Computed values

| formula | space group | case | experiment | theory | remark | result |
|---|---|---|---|---|---|---|
| FeAsO4 | I-4 | - | - | r2SCAN+U | - | net magnetization 0.0 μ_B/atom |
| PtAs | P-3m1 | Mg_i | - | r²SCAN | - | single-atom magnesium binding energy in the host 0.95 eV; insertion voltage V_ins (one Mg atom added) 0.48 V; volume change on inserting one Mg atom 9.4 Å³; change in total magnetic moment of the cell on adding one Mg atom 0.00 μB |
| zinc selenide (110) [F-43m] covered by sodium lutetium sulfide (10-14) [R-3m] | - | - | - | r2SCAN+rVV10 | - | work of separation 0.54 J/m²; shortest distance across the interface 2.40 Å; interface dipole (ID) -0.94 eV |
| scheelite-type VTmO4 | - | - | VTmO4 (I41/amd): band gap 3.7 eV (optical measurement) | HSE06 | 4f levels left out | calculated band gap 4.2 eV |
| Ba4AuSb2 | R-3m | - | - | r2SCAN+rVV10 | - | optical reflectivity R at 450 nm 47 %; optical reflectivity R at 550 nm 38 %; optical reflectivity R at 633 nm 33 %; optical reflectivity R at 650 nm 33 % |
| BiZn2VO6 | P-1 | Li on Zn's site, site 2i at 0.28 0.39 0.67 | - | DD-RSH-CAM | - | (+/0) CTL above the VBM 1.11 eV; (+/0) CTL below the CBM 4.06 eV; (0/−) CTL above the VBM 1.79 eV; (0/−) CTL below the CBM 3.39 eV |
| CaLaAgSi3 | Fmmm | - | - | r²SCAN | metallic, and in good metals electrons carry most of the heat | electronic heat conductivity λ_e at 300 K by the Wiedemann–Franz–Lorenz law 12 W/(m·K); B/G 1.56; P-wave velocity V_P 5.58 km/s; v_t 3.28 km/s; average acoustic velocity 3.64 km/s; T_D 386 K; minimum lattice thermal conductivity 0.86 W/(m·K) |
| ordered YGa0.5Al0.5 | P4/mmm | - | - | LDA | - | calculated band gap 0.0 eV |
| Zn2Au2La3Si4 | Immm | - | - | r²SCAN | - | d_NN(Si–Si) 2.40 Å; Au–Si nearest-neighbor distance 2.47 Å; Zn–Si nearest-neighbor distance 2.56 Å; La–Au nearest-neighbor distance 3.23 Å; La–Si nearest-neighbor distance 3.26 Å |
| GaAu4Ge | P4/mmm | - | - | r²SCAN | - | absorption cross section per unit volume of a small sphere in water from 400 to 700 nm 22 μm²/μm³; absorption cross section per unit volume of a small sphere in water from 700 to 1350 nm 1.4 μm²/μm³ |
| C14 Laves phase Cd2Ca | - | - | - | r²SCAN | - | electron–phonon coupling constant λ 0.29; proportion of the total e-ph coupling strength λ carried by the three lowest-lying branches 11 %; superconducting T_c 0.00 K; superconducting Tc from anisotropic theory 0.00 K; Sommerfeld constant γ including the electron-phonon factor (1 + λ) 3.7 mJ/(K² mol of formula units); total DOS at the Fermi level (both spins) 0.40 per eV per atom |
| InNi4Y2Ge3 | P-4m2 | - | - | r²SCAN | - | yttrium 4d occupation number per atom 2.1; occupied Y 4d band center relative to the Fermi level -2.63 eV; nickel 3d occupation number per atom 8.9; occupied Ni 3d band center relative to the Fermi level -1.98 eV; indium 5s occupation number per atom 1.1; occupied In 5s band center relative to the Fermi level -6.38 eV |
| DySI | Pmmn | T = 600 K | - | r2SCAN+rVV10 | - | phonon frequency at 50% of cumulative κ_lat (grain size 100 nm) 62 cm^-1; phonon frequency at 90% of cumulative κ_lat (grain size 100 nm) 246 cm^-1 |
| Ga2AlLaO6 | R-3 | - | - | HSE06 | - | calculated band gap 5.5 eV |
| ScCr6Ge6 | Amm2 | - | - | r²SCAN | - | bulk modulus K 90 GPa |
| Pb2GeSbS5 | Cmc21 | - | - | r2SCAN+rVV10 | - | ΔE_f -0.5 eV per atom |
| luzonite-type In0.25Ga0.75P | P-43m | V_In | - | r2SCAN with HSE06 band edges | further charges may be stable | emission bandwidth at 300 K for hole capture by a center of charge -3 0.22 eV |
| SrN2H4 | I41/amd | - | - | r²SCAN | - | electric field gradient (EFG) V_zz at strontium nuclei -3.96 ×10²¹ V/m²; electric field gradient asymmetry η at the strontium nucleus 0.00; magnitude of C_Q(Sr) 29.2 MHz; highest Sr NQR frequency 4.86 MHz; electric field gradient (EFG) V_zz at nitrogen nuclei -7.75 ×10²¹ V/m²; electric field gradient asymmetry η at the nitrogen nucleus 0.80 |
| AuBa2O2F | R-3m | - | - | r²SCAN | - | frequency of the lowest Γ-point optical mode (negative values denote imaginary frequencies) 50.87 cm^-1 |
| Ga12NiEr4 | Im-3m | - | - | r²SCAN | - | ε_1 at 633 nm -5.3; optical dielectric constant (imaginary part, 633 nm) 33 |
| Ba3Pd4Al7 | C2/m | - | - | r²SCAN | - | free-carrier plasma energy without interband screening 3.28 eV; smallest eigenvalue of the unscreened plasma frequency tensor 2.11 eV; position of the lowest plasmon resonance 11.51 eV; Q_LSP (−ε′/ε″) at 633 nm 0.51; percentage of solar radiation absorbed by an opaque slab 41 %; luminous transmittance of a 10 nm thick film 42 % |
| Sn2NbTe3SSe2 | Cm | - | - | r²SCAN | - | average DOS within approximately ±0.4 eV of the Fermi level 0.317 states/eV per atom |
| Mg4Sb2O9 | P-3c1 | self-localized electron | - | r²SCAN | - | polaron stabilization energy 0.12 eV; energy level below the conduction band minimum 1.57 eV; distortion energy E_dist 1.45 eV; activation energy for hopping 0.12 eV |
| Pt2PdSrO6 | Cmmm | - | - | LC-ωPBE | - | calculated largest eigenvalue gap in the neighborhood of the Fermi level 7.133 eV; calculated highest occupied to lowest unoccupied eigenvalue gap 7.133 eV |
| RbLiSb2Se4 | Cmcm | - | - | r2SCAN+rVV10 | - | E above hull 38 meV per atom; cohesive energy E_c 3.09 eV per atom; density 5.03 g cm⁻³; ΔE_f with SOC -0.725 eV per atom |
| ordered AlSb0.25As0.75 | P-43m | - | - | r2SCAN+rVV10 | - | average vibrational frequency of the aluminum atoms 296 cm^-1; average vibrational frequency of the antimony atoms 132 cm^-1; average vibrational frequency of the arsenic atoms 171 cm^-1 |
| Li2LuO6I | R-3 | at 8 GPa | - | r²SCAN | - | frequency of the lowest Γ-point optical mode (negative values denote imaginary frequencies) 139.4 cm^-1; mean high-frequency relative permittivity 3.511; direction-averaged n(0) 1.874; extraordinary minus ordinary refractive index 0.027 |
| ditantalum silicide/silicon(001) contact, with interfacial Se | - | - | - | r2SCAN with HSE06 band edges | this method failed its lab check | n-type Schottky barrier 0.21 eV; p-type Schottky barrier 0.91 eV |
| Al4Pt3RhY2 | P-4m2 | - | - | r²SCAN | - | calculated band-gap energy (incl. SOC) 0.00 eV |
| AgYSb2 | P4/nmm | - | - | PBEsol with spin–orbit coupling | - | intrinsic resistivity at 300 K 23 micro-ohm cm |
| amorphous Al36.1Si7.9O28N28 | - | - | - | r2SCAN+rVV10 | a learned potential made the glass | high-frequency dielectric constant ε_∞ 3.51; static relative permittivity 10.1 |
| Ge2O3F2 | P-1 | - | - | r2SCAN shifted to the HSE06 gap | - | long-wavelength limit of the optical refractive index n_∞ 1.80; ε_∞ 3.22; refractive index n (λ = 589 nm) 1.82; double refraction at long wavelengths 0.095; birefringence Δn at 589 nm 0.098; V_d 45 |